DFT results

In the lab, Ga4SnSe7 (Pc) shows a band gap of 2.55 eV. At the RPBE level, monoclinic Ga4SnSe7 in Pc shows a calculated Eg of 1.53 eV.
At the HSE06 hybrid DFT level, tetragonal CuAl2PSe2 in I-4m2 shows a calculated Eg of 2.11 eV.
According to MN12-SX, rocksaline MgWN2 ((0001) biaxial strain, ε = +2%) has a calculated Eg of 1.22 eV.
Measurements on Sr2Ta2O7 (Cmcm) find a band gap of 4.6 eV (powder). At the TASK level, orthorhombic Sr2Ta2O7 in Cmcm shows a calculated Eg of 4.02 eV.
At the HSE06+D3 level, trigonal Pb2Sb3O9Br in P-3 shows a calculated Eg of 2.92 eV.
At the HSE06 hybrid DFT level, cubic Na4Cl3Br in Pm-3m shows a calculated Eg of 6.21 eV.
At the HSE06 hybrid DFT level, cubic MgCr4S8 in F-43m shows a calculated Eg of 0.00 eV.
At the r²SCAN+rVV10 level, monoclinic CrO2Cl2 in P2_1 shows a calculated Eg of 2.46 eV.
According to HSE06 hybrid DFT, monoclinic Ca3Ge2P4 in P2_1/c has a calculated Eg of 1.37 eV.
According to HSE06 hybrid DFT, rhombohedral Ba2MnPdO6 in R-3m has a calculated Eg of 1.69 eV.
According to r2SCAN meta-GGA, tetragonal Cs2AgMg2F7 in I4/mmm has a calculated Eg of 3.96 eV.
According to HSE06 hybrid DFT, monoclinic Y8MnFe4Sc3O24 in Cc has a calculated Eg of 2.82 eV.
According to HSE06 hybrid DFT, triclinic PdC10N2H8I2Cl2 in P-1 has a calculated Eg of 3.64 eV.
At the HSE06 hybrid DFT level, hexagonal LaCuSi in P-6m2 shows a calculated Eg of 0.00 eV.
According to HSE06 hybrid DFT, monoclinic Ca2ScWO6 in P2_1/c has a calculated Eg of 0.99 eV.
At the r2SCAN meta-GGA level, rhombohedral Sc4Rh2PdZn in R-3m shows a calculated Eg of 0.00 eV.